Simulation summary

Y₄Se₃SCl₄ (Fmm2) by DSH -> calculated band gap 4.21 eV
VCaSi₂O₇ (C2) by HSE06 -> calculated band gap 3.06 eV
Ga₂ZrHf₅N₂ (Amm2), at the lattice parameters of ZrV₅Ga₂N₂ by HSE06 -> calculated band gap 0.00 eV
PaCrSi₂O₈ (I4̄m2) by HSE06 -> calculated band gap 3.02 eV
C₁₃H₁₈BrClO₃ (P2₁) by HSE06 -> calculated band gap 5.44 eV
MoYN₃ (P2₁/m) by TASK -> calculated band gap 1.75 eV
Ni10Co7Fe6Si7O40 (P1) by HSE06 -> calculated band gap 1.57 eV
HgCd₂MgS₄ (P3m1) by PBE0 -> calculated band gap 2.47 eV
PbIn₂HgICl₃ (Cm) by HSE06 -> calculated band gap 1.77 eV
SnGeO₃ (R3̄), +1% uniaxial strain parallel to [112̄0] by HSE06 -> calculated band gap 2.77 eV
CaOCl (C2/m) by rVV10 -> calculated band gap 2.62 eV
PdNiV (C2/m) by r²SCAN -> calculated band gap 0.00 eV
Sc₄Ag₃LiS₈ (R3̄m) by HSE06 -> calculated band gap 2.16 eV
GaCl₂F (Pnna) by HSE06 -> calculated band gap 5.37 eV
Sr2MgI6 (C2/m) by r2SCAN+rVV10 -> calculated band gap 3.78 eV
Li4SiSe4 (Cmcm) by HSE06 -> calculated band gap 2.94 eV
Y4GePTe2 (Cmmm) by LDA -> calculated band gap 0.00 eV
PbNaB₅O₉ (P2₁/c) by HSE06 -> calculated band gap 5.95 eV
PuNa₂Cs₃Cl₉ (P3̄m1) by r2SCAN+rVV10 -> calculated band gap 0.43 eV
Mg₂Pb₃S₅ (I4/mmm), at the lattice parameters of Pb₃Cd₂S₅ by HISS+SOC -> calculated band gap 0.85 eV
C₁₁H₁₀O₃N₂S (Cm) by r2SCAN+rVV10 -> calculated band gap 4.19 eV
InCaAsS (R3m) by HSE06 -> calculated band gap 1.21 eV
Ga₂Pt₂CaSr (P3̄m1) by SOGGA -> calculated band gap 0.00 eV
Bi₂Mg₂Yb (P3̄m1) by HSE06 -> calculated band gap 0.81 eV [measured: band gap = 0.3 eV (powder, thermal gap from Arrhenius fit of intrinsic resistivity)]